DFT results

1. CeMnAs₂O₈ (#119), at 300 K: r²SCAN+U cubic anharmonic force as a percentage of the harmonic force at classical thermal displacements 16, four-phonon percentage of the total scattering rate of heat-carrying phonons 16, tunnelling contribution as a percentage of thermal conductivity 17
2. SnMg₈Si₃O₁₆ (#6): DFT (PBEsol) electron effective mass 0.52 mₑ
3. NiHoGe₂ (#63): r2SCAN meta-GGA ρλ figure of merit along the worst transport axis 23.5 ×10⁻¹⁶ Ω m²
4. BeZn₃Se₄ (#215): HSE06 hybrid DFT calculated band gap 3.05 eV
5. CdCu₂GeTe₂S₂ (#42), p-type transport: HSE06 + SOC absolute Seebeck coefficient S(T = 900 K) at doping level N = 1e+18 cm⁻³ 244 μV K⁻¹, absolute Seebeck coefficient S(T = 900 K) at doping level N = 1e+19 cm⁻³ 479 μV K⁻¹, absolute Seebeck coefficient S(T = 900 K) at doping level N = 1e+20 cm⁻³ 300 μV K⁻¹, absolute Seebeck coefficient S(T = 900 K) at doping level N = 1e+21 cm⁻³ 136 μV K⁻¹
6. Zn₉Ni₃Sc (#12): r2SCAN meta-GGA avg. Bader charge (Sc) 1.60 e, avg. Bader charge (Ni) -0.45 e, avg. Bader charge (Zn) -0.03 e
7. ZnMgSi₂As₄ (#7): PET-MAD-S 1.6 (machine-learned potential) polycrystalline shear wave velocity 2.977 km s⁻¹, Debye temperature from elastic constants 348.8 K
8. selenium(IV) oxide (#9): r²SCAN+rVV10 energy above the hull (EAH) 59 meV per atom, crystal binding energy relative to isolated atoms 3.49 eV atom⁻¹, density 3.97 g cm⁻³; vs expt.: SeO2 (selenolite, tetragonal, P42/mbc): density = 4.161 g/cm³ (299 K, X-ray diffraction)
9. NiMgLaSi₂ (#119): r2SCAN meta-GGA density of states at the Fermi level 0.30 per eV per atom
10. VCr2Ni9 (P4/mmm): r2SCAN meta-GGA Vzz(V) -0.18 ×10²¹ V/m², V quadrupolar asymmetry parameter ηQ 0.00, V NQCC (absolute value) 0.222 MHz, position of the highest-frequency peak in the vanadium NQR spectrum 0.048 MHz, Vzz(Cr) -0.21 ×10²¹ V/m², Cr quadrupolar asymmetry parameter ηQ 0.00
11. magnesium cyanamide (#166), at 600 K: r2SCAN meta-GGA isochoric volumetric heat capacity 3.14 MJ/(m³ K)
12. Bi2Sb4STe8 (Cm), sheet, 1 layer: HSE06+D3 average nearest-neighbour interatomic distance 2.968 angstrom, vertical height h between the lowest and highest atoms 7.404 angstrom, lattice parameter a 4.233 angstrom, cell length b 11.22 angstrom
13. BiSn4Te3 (I4/mmm): r²SCAN+rVV10 ΔHf -0.17 eV atom⁻¹
14. K₃SbBr₂F₆ (#12): r2SCAN meta-GGA energy above the hull (EAH) 61 meV per atom, crystal binding energy relative to isolated atoms 3.54 eV atom⁻¹, density 2.83 g cm⁻³, formation energy E_f calculated with spin–orbit coupling (SOC) -2.448 eV atom⁻¹
15. AlRuY (#57): r2SCAN meta-GGA Vzz(Al) -2.81 ×10²¹ V/m², Al quadrupolar asymmetry parameter ηQ 0.43, Al NQCC (absolute value) 9.97 MHz, position of the highest-frequency peak in the aluminum NQR spectrum 2.89 MHz
16. (010) VTa₂C₂ surface (#12), VTa2C2 termination above VTa2C2: r2SCAN meta-GGA mean tensile surface stress (τ11 + τ22)/2 3.3 N/m
17. ScHfZrIn (P4/nmm): r2SCAN meta-GGA density of states at the Fermi level 0.88 per eV per atom
18. Al₃NiCu₂ (#123), on the lattice of Ru2NiAl3: optPBE-vdW reflectance (589 nm) 67.98 %, optical constant n at 589 nm 2.727, extinction coefficient κ (λ = 589 nm) 4.492, optical constant n at 193 nm 1.012, extinction coefficient κ (λ = 193 nm) 2.137
19. quicklime (#136): DD-RSH-CAM+SOC calculated band gap 6.41 eV; vs expt.: CaO (Fm-3m): band gap = 7.0 eV
20. amorphous silicon barium oxynitride (Si₀.₈Ba₀.₂O₀.₄₃N₀.₉₁₃): r²SCAN+rVV10 (remark: a learned potential made the glass) density 3.549 g cm⁻³, elastic modulus (E) 117.823 GPa, cation coordination number (mean) 4.681, avg. bond length 2.096 angstrom, energy of formation from the elements -1.723 eV atom⁻¹
21. (110) FeTa₅ surface (#123), 9.0 Å film: r²SCAN+rVV10 work function Φ 4.79 eV
22. nickel germanide (#198): r2SCAN meta-GGA lattice parameter a 4.671 angstrom, density 8.560 g cm⁻³, average nearest-neighbour interatomic distance 2.428 angstrom, d_min(Ni–any atom) 2.428 angstrom
23. GaCuCaGe₂ (#119): r2SCAN meta-GGA Ge 4s PDOS per atom integrated over occupied states 1.4, EF-referenced center of mass of the occupied Ge 4s partial DOS -9.55 eV, Ge 4p PDOS per atom integrated over occupied states 3.3, EF-referenced center of mass of the occupied Ge 4p partial DOS -3.83 eV
24. C₆H₆KLiO₇ (#2): r²SCAN+rVV10 hole effective mass mh* at 10° from [001] 7.1 mₑ, hole effective mass at 20 degrees from the crystallographic a direction 27 mₑ, hole mass 21° off the (010) normal 46 mₑ